Formula, Symmetry, System, Method, Remark, Result, measured
RhPS(010) slab, "Pca2_1, orthorhombic", "S-terminated, with Rh beneath, from the bulk band edges", HSE06 hybrid DFT, -, surface ionization energy 6.11 eV, -
HfZrPt, "Fmmm, orthorhombic", -, r2SCAN meta-GGA, -, field gradient's asymmetry (Hf) 0.91; field gradient Vzz (Zr) 10.8 ×10²¹ V/m²; field gradient's asymmetry (Zr) 0.57, -
NiIr5, Pmmn, -, r2SCAN meta-GGA, -, states at the Fermi level 1.17 per eV per atom, -
NaBiTi2O6, "Pmm2, orthorhombic", -, SevenNet-l3i5 (machine-learned potential), -, lowest optical phonon at the zone centre (negative if imaginary) 75.00 cm⁻¹, -
WCrCoIr, "Pmmm, orthorhombic", -, r2SCAN meta-GGA, -, states at the Fermi level 0.76 per eV per atom, -
PbGe5Br12, "C2/m, monoclinic", -, r2SCAN+rVV10, -, mean Bader charge (Pb) 1.17 e; mean Bader charge (Ge) 0.99 e; mean Bader charge (Br) -0.51 e, -
Bi6ZnO7(PO4)2, "C2, monoclinic", "hydrogen interstitial, at the allowed chemical potentials that minimize its formation energy", r2SCAN with HSE06 band edges, -, formation energy with Fermi level at valence band top (charge +1) -1.98 eV; formation energy with Fermi level at valence band top (charge -1) 4.52 eV, -
BaCa2Al9, "R-3m, rhombohedral", -, r2SCAN meta-GGA, -, interband ε2 (0.5 eV) 127; interband ε2 (0.75 eV) 85; interband ε2 (1 eV) 49; interband ε2 (1.25 eV) 42; interband ε2 (1.5 eV) 32; interband ε2 (2 eV) 22, -
Ag7Ga2, "P-3m1, trigonal", -, HSE06 hybrid DFT, -, computed band gap 0.00 eV, -
CaPtO3 (011) (Cmcm) covered by MoSi2 (001) (I4/mmm), -, -, r2SCAN+rVV10 with HSE06 band edges, this method failed a lab check: a barrier's change between two metals on one substrate, electron barrier 2.11 eV; hole barrier 1.00 eV, -
Y4IrSn3, "Pmm2, orthorhombic", -, r2SCAN meta-GGA, -, plasma frequency 2.60 eV; rms Fermi velocity 3.21 ×10⁵ m/s; resistivity times mean free path 25.7 ×10⁻¹⁶ Ω m²; lowest plasma frequency 1.56 eV; highest plasma frequency 3.26 eV; resistivity times mean free path along best axis 18.9 ×10⁻¹⁶ Ω m², -
Pr4Cu4O11, P2/m, -, r2SCAN+U, -, bulk modulus 153 GPa, -
TiW3P4, "Pm, monoclinic", -, r2SCAN meta-GGA, -, states at Fermi level with spin-orbit coupling 0.50 per eV per atom; cohesive energy with spin-orbit coupling 5.72 eV/atom, -
MnGaSe3(102) slab, "Pnma, orthorhombic", "Se-terminated, with Se beneath", r2SCAN meta-GGA, -, moment within spheres of topmost atoms (Mn) 3.91 μB, -
4H-SiC, "P6_3mc, hexagonal", nitrogen interstitial, HSE06 hybrid DFT, N_i can rearrange into a lower defect, net spin moment (charge +2) 1 μB; net spin moment (charge +1) 0 μB; net spin moment (charge 0) 1 μB; net spin moment (charge -1) 0 μB, -
V3MoO6, "R3, rhombohedral", -, r2SCANh, -, largest atomic moment 1.55 μB; magnetisation 0.00 T; lead of parallel spins over the best other order -93 meV per magnetic atom, -
KSb, "P2_1/c, monoclinic", -, rVV10, -, formation energy -0.47 eV/atom, "formation enthalpy = -83 kJ/mol, or -0.43 eV/atom (298 K, thermochemical tables)"
YRh5Sb2, "Immm, orthorhombic", -, r2SCAN meta-GGA, -, mean Bader charge (Y) 1.79 e; mean Bader charge (Rh) -0.51 e; mean Bader charge (Sb) 0.37 e, -
Cu2GeS3, Imm2, -1.5% uniaxial strain along [010], HSE06 hybrid DFT, without LO-TO splitting, highest zone-center phonon frequency 429 cm-1, -
TaIrSe4, "Cm, monoclinic", -, r2SCAN+rVV10 and r2SCAN, -, elastic constant (C46) -10.4 GPa, -
Hf2Co12B7, "P-6, hexagonal", -, r2SCAN meta-GGA, -, "electrons per atom (filled shells, Hf 5d) 3.0; band centre from the Fermi level (filled shells, Hf 5d) -3.46 eV; electrons per atom (filled shells, Co 3d) 7.8; band centre from the Fermi level (filled shells, Co 3d) -2.16 eV; electrons per atom (filled shells, B 2p) 2.7; band centre from the Fermi level (filled shells, B 2p) -4.21 eV", -
VAu, "P4/nmm, tetragonal", lattice parameters set to TiAu values, PBEsol+DMFT, -, largest lasting moment of a d shell in the paramagnet 1.121 μB; largest instantaneous moment of a d shell 2.254 μB; mass enhancement of the quasiparticles 2.232, -
Ag2CdSiTeS3, "Cm, monoclinic", hole-type charge carriers, r2SCAN + spin-orbit coupling, "The undoped crystal's own electrons and holes change the coefficient by 10 μV/K or more up to 10¹⁸ per cm³ at 900 K, and the second set's often at heavier doping and lower temperature too. Those values hang on the gap, and on giving electrons and holes the same relaxation time. r2SCAN usually makes a gap too narrow. HSE06 gives these bands a gap of 1.49 eV", Seebeck coefficient at 600 K (doping 1e+18 per cm³) 662 μV/K; Seebeck coefficient at 600 K (doping 1e+19 per cm³) 464 μV/K; Seebeck coefficient at 600 K (doping 1e+20 per cm³) 270 μV/K; Seebeck coefficient at 600 K (doping 1e+21 per cm³) 96 μV/K, -
Ba2ScAlSe5, "Cmc2_1, orthorhombic", -, r2SCAN+rVV10, -, "electrons per atom (filled shells, Ba 5p) 6.0; band centre from the valence band top (filled shells, Ba 5p) -12.11 eV; electrons per atom (filled shells, Sc 3d) 1.6; electrons per atom (filled shells, Al 3p) 1.7; electrons per atom (filled shells, Se 4p) 5.0; band centre from the valence band top (filled shells, Se 4p) -1.70 eV", -
ordered In0.2Ga0.6Al0.2, "C2/m, monoclinic", -, r2SCAN meta-GGA, -, interband ε2 (3 eV) 8.4; interband ε2 (5 eV) 1.9, -
Ba2LaThO6, "P2_1/c, monoclinic", -, r2SCAN meta-GGA, -, computed band gap 0.00 eV, -
cubic BAs, F-43m, -, r2SCAN meta-GGA, -, bulk modulus 141 GPa, bulk modulus = 148 GPa (cubic)
In4N3As, P3m1, "neutral In vacancy (site 3 of 4), 32-atom cell", MS-B86bl, -, computed gap between filled and empty levels 0.000 eV, -
Ni3TeO6, "R3, rhombohedral", -, r2SCAN+U, -, thermal expansion at 300 K (a) 7.0 ppm/K; thermal expansion at 300 K (b) 7.0 ppm/K; thermal expansion at 300 K (c) 8.5 ppm/K, -
YZrSi2, Amm2, -, r2SCAN meta-GGA, -, unscreened plasma energy of free electrons 3.27 eV; least unscreened plasma energy over polarisations 2.35 eV; lowest plasmon 16.48 eV; sunlight absorbed by an opaque piece 50 %; daylight through a 10 nm film 28 %; width of hyperbolic range 0.00 eV, -
Ir6Rh6TiAl3, Fmm2, -, r2SCAN meta-GGA, -, density of states within about 0.4 eV of the Fermi level 0.835 states/eV per atom; energy of mixing from Ir3Rh3Al2 and Ir3Rh3Ti2 in the Pmmm structure -9.614 meV/atom, -
PuFeH5, "Immm, orthorhombic", -, r2SCAN meta-GGA, -, volume 8.0 Å³/atom, -